monoclinic BaFeGe2 in C2/m; r2SCAN; max. atomic-sphere spin moment ms: 2.90 μB
triclinic C9H12Cl2CuN4 in P-1; r²SCAN+rVV10; average Cu Bader charge: 1.06 e; average C Bader charge: 0.26 e; average N Bader charge: -0.85 e; average H Bader charge: 0.11 e; average Cl Bader charge: -0.64 e
monoclinic Br6SnTl2V in P21/c; r²SCAN+U+rVV10; average volume per atom: 30.9 Å³/atom
orthorhombic Ru6Sc5Zr in Immm; PBEsol; Debye temperature (elastic): 381.6 K
LiScGeO4 in Pnma; r2SCAN; ωLO,max: 868 1/cm
orthorhombic calcium metavanadate in C222; r2SCAN; pressure derivative of the band gap: -26.0 meV/GPa; computed band-gap deformation potential dE_g/d ln V: 1.30 eV; computed volume deformation potential of the minimum direct band gap: 1.22 eV; B: 50.0 GPa; vs experiment: CaV2O6 (C2/m): bulk modulus = 49.1 GPa (powder, high-pressure synchrotron X-ray diffraction)
orthorhombic CH7ClCuN2O6 in Pnma; r²SCAN+rVV10; valence-band separation Ev1 − Ev2 within the VBM spin channel: 0.00 eV
monoclinic Ag2LaSn2 in C2/m; r2SCAN; ε1 at 633 nm: 0.51; imaginary relative permittivity (2nk) at 633 nm: 22
orthorhombic dineodymium tritelluride in Pnma, (101) slab, outermost layer Te, subsurface Te and NdTe; r²SCAN+rVV10; γ_surf: 0.68 J/m²
hexagonal perovskite RbMgH3 in P63/mmc, at 300 K; r2SCAN; a-axis lattice thermal conductivity: 6.6 W/mK; κL,b: 6.6 W/mK; LTC along the c-axis: 6.8 W/mK
Mg2ScWO6 in P1; HSE06; largest sphere-integrated W moment magnitude: 0.40 μB
tetragonal F4MgRbTl in I4mm, +1.2% biaxial strain parallel to (001); PBEsol; computed minimum direct energy gap: 4.199 eV
Ba4Sr3Ca2 in C2/m, (010) surface, 10.0 Å film; r2SCAN; computed bandgap: 0.00 eV
tetragonal Ge3Se5Sn3Te in P4mm; HSE06; formation energy from the elements: -0.24 eV per atom
SbTeSe4 in P2/m; r²SCAN+rVV10; C_abs/V of a small sphere in water (400–700 nm): 6.3 μm²/μm³; C_abs/V of a small sphere in water (700–1350 nm): 2.4 μm²/μm³
tetragonal Cs2Cu2Se4Ti in P42/mcm; r2SCAN; mass per unit volume: 5.05 g/cm3; energy above the convex hull of competing phases: -54 meV per atom; E_coh: 3.80 eV per atom